1. CuAlTe2 (space group #122): PET-OMAD-S (machine-learned potential) Voigt–Reuss–Hill shear modulus 21.22 GPa, VRH Young's modulus 56.56 GPa, C11 73.21 GPa, C12 47.23 GPa, C13 48.00 GPa, C33 73.64 GPa
2. zinc-blende BeSe (space group F-43m): PBEsol Voigt–Reuss–Hill shear modulus 53.60 GPa, VRH Young's modulus 131.3 GPa, C11 130.7 GPa, C12 53.73 GPa, C44 66.93 GPa, highest Gamma-point phonon wavenumber of the calculated cell 610.1 cm^-1
3. ZrTiC2 (space group #59): PET-OMat-S (machine-learned potential) Voigt–Reuss–Hill shear modulus 154.7 GPa, VRH Young's modulus 377.1 GPa
4. Mo2RhAl5 (space group #123): PET-OMat-S (machine-learned potential) Voigt–Reuss–Hill shear modulus 66.14 GPa, VRH Young's modulus 173.5 GPa, C11 217.2 GPa, C12 150.6 GPa, C13 100.4 GPa, C33 247.2 GPa
5. TaSi2CGe2 (space group Cm): PET-OMAD-S (machine-learned potential) Voigt–Reuss–Hill shear modulus 30.91 GPa, VRH Young's modulus 85.02 GPa, isotropic Poisson ratio (VRH) 0.375, polycrystalline longitudinal sound velocity 4.889 km/s, isotropic aggregate VS 2.184 km/s, elastic-constant Debye temperature TD 286.2 K
6. K3AuO (space group #221): PBEsol Voigt–Reuss–Hill shear modulus 12.66 GPa, VRH Young's modulus 31.73 GPa, C11 46.78 GPa, C12 8.67 GPa, C44 9.58 GPa
7. Pd (space group #225): SevenNet-l3i5 (machine-learned potential) Voigt–Reuss–Hill shear modulus 53.12 GPa, VRH Young's modulus 144.0 GPa, C11 203.9 GPa, C12 147.2 GPa, C44 80.79 GPa; vs observed: shear modulus 48.1 GPa (293 K), Young's modulus 123 GPa (polycrystal, 293 K), C11 227.1 GPa (single crystal, 300 K), C12 176 GPa (single crystal, 300 K), C44 71.2 GPa (0 K, low-temperature limit)
8. NaCl-type SnSe: PET-OMat-S (machine-learned potential) Voigt–Reuss–Hill shear modulus 22.52 GPa, VRH Young's modulus 58.14 GPa, C11 116.8 GPa, C12 11.13 GPa, C44 11.64 GPa, isotropic Poisson ratio (VRH) 0.291; vs observed: SnSe (α, Pnma): shear modulus 16 GPa, Young's modulus 39 GPa, Poisson's ratio 0.22
9. NbW2CN2 (space group #187): PET-OMat-S (machine-learned potential) Voigt–Reuss–Hill shear modulus 222.8 GPa, VRH Young's modulus 550.1 GPa, C11 643.7 GPa, C12 202.2 GPa, C13 170.6 GPa, C33 737.2 GPa
10. InAlN2 (space group #156): PBEsol Voigt–Reuss–Hill shear modulus 76.04 GPa, VRH Young's modulus 197.3 GPa, C11 263.9 GPa, C12 109.6 GPa, C13 96.28 GPa
11. Cr3Si-type Nb3Sb: PBEsol Voigt–Reuss–Hill shear modulus 89.94 GPa, VRH Young's modulus 232.8 GPa, C11 338.3 GPa, C12 113.8 GPa, C44 77.52 GPa, isotropic Poisson ratio (VRH) 0.294
12. TaNbC (space group #156): SevenNet-l3i5 (machine-learned potential) Voigt–Reuss–Hill shear modulus 89.30 GPa, VRH Young's modulus 237.8 GPa, C11 352.2 GPa, C12 146.3 GPa, C13 175.9 GPa, C33 437.5 GPa